formula, space group, theory, computed Eg [eV], experimental value
ZnCN2, I-42d, HSE06 hybrid DFT, 4.90, band gap 4.32 eV (indirect gap)
pyrochlore Y2Ti2O7, #227, PBE0, 5.30, -